Simulation summary

According to r2SCAN meta-GGA, Ga₃PSe₃ (space group Pmn2₁) has a heat of formation of -0.65 eV/atom.
Experimentally, GeI2 (P-3m1) has a formation enthalpy of -77.83 kJ/mol, or -0.2689 eV/atom (powder, 298 K, solution calorimetry). At the BEEF-vdW level, 1T-germanium diiodide shows a heat of formation of -0.35 eV/atom.
At the r2SCAN+U level, CuCm₂O₄ (space group I4/mmm) shows a heat of formation of -2.80 eV/atom.
At the r2SCAN+rVV10 level, Sn₂InYCl₈ (space group P1̄) shows a heat of formation of -1.63 eV/atom.
According to r2SCAN meta-GGA, Hf2CrRh (space group P4/mmm) has a heat of formation of -0.44 eV/atom.
According to r2SCANh, SrBi2Te4 (space group R-3m) has a heat of formation of -0.75 eV/atom.
According to r2SCAN+rVV10, C9H8N4 (space group P21) has a heat of formation of 0.05 eV/atom.
At the r2SCAN meta-GGA level, Mg₂Li₇ (space group P3̄1m) shows a heat of formation of -0.02 eV/atom.